Simulation summary

Formula & Space group & System & Functional & Remark & Calculated electronic band gap [eV] & lab value \\
\hline
CdHg$_2$SeS$_2$ & Cmc2$_1$ & - & HSE06 hybrid DFT & - & 0.83 & - \\
BiSbO5 & P212121 & - & HSE06 hybrid DFT & - & 1.87 & - \\
Li2PbGeS4 & I-42m & - & HSE06 hybrid DFT & - & 3.05 & band gap = 2.41 eV (tetragonal) \\
Cu$_6$Ni & C2/m & +1.5% uniaxial strain along [010], other dimensions held & r2SCAN meta-GGA & - & 0.00 & - \\
Zr$_2$HfY & Cmmm & - & HSE12s & - & 0.00 & - \\
CdHgSe2 & Cm & - & GW (G₀W₀@r2SCAN) & - & 0.47 & - \\
Bi$_2$Cu$_2$O$_2$SSe & P4mm & -2.4% uniaxial strain along [001] & HSE06+D3(BJ) & - & 1.36 & unstrained BiCuOS0.5Se0.5 (alloy, P4/nmm): band gap = 0.89 eV (infrared diffuse reflectance) \\
PtFe$_8$Ti$_3$ & P3m1 & - & r2SCAN meta-GGA & - & 0.00 & - \\
ZnPb$_2$O$_3$ & P$\bar{3}$m1 & - & HSE06 hybrid DFT & - & 0.72 & - \\
orthorhombic ruthenium diboride & - & +0.5% biaxial strain in the (100) plane & vdW-DF-cx & - & 0.00 & unstrained RuB2 (Pmmn): band gap = 0 eV (a metal, no gap) \\
TaScS$_4$ & P2/m & sheet, 3 layers & DFT-LDA & doubtful: the gap is so narrow that the bands may be crossed or inverted & 0.06 & - \\
CrRbP$_2$Se$_3$S$_4$ & C2 & - & HSE06 hybrid DFT & - & 2.79 & - \\
AgAuNiSn & P3m1 & - & HSEsol & - & 0.00 & - \\
ReSeTe & F$\bar{4}$3m & (110) surface, 9.0 Å film & HISS+SOC & doubtful: so small a gap may close between the k-points & 0.10 & - \\
monoclinic zinc diarsenide & - & - & HSE06 hybrid DFT & - & 0.94 & band gap = 0.92 eV \\
PtAu2Zn & P4/mmm & - & HSE06 hybrid DFT & - & 0.00 & - \\
Nb$_7$Ta$_2$ & C2/m & +2% biaxial strain in the (100) plane, other dimensions held & optB88-vdW & - & 0.00 & - \\
Ni$_4$RhTa & F$\bar{4}$3m & -0.75% biaxial strain in the (001) plane & DFT (PBEsol) & - & 0.00 & - \\
CuB6Se2 & Aea2 & - & HSE06 hybrid DFT & - & 1.65 & - \\
TiTa$_2$CN$_2$ & Ama2 & - & HISS+SOC & - & 0.00 & - \\
Ni$_2$YP$_2$ & P4/nmm & - & HSE06 hybrid DFT & - & 0.00 & - \\
Rh2PtCuAl4 & R-3m & - & HISS & - & 0.00 & - \\
IrRu$_5$Ti$_8$ & P1 & - & HSE06 hybrid DFT & - & 0.00 & - \\
silicon (Si) & Fd$\bar{3}$m & - & r2SCAN+rVV10 & - & 0.72 & Si (phase not stated): band gap = 1.12 eV (indirect, intrinsic) \\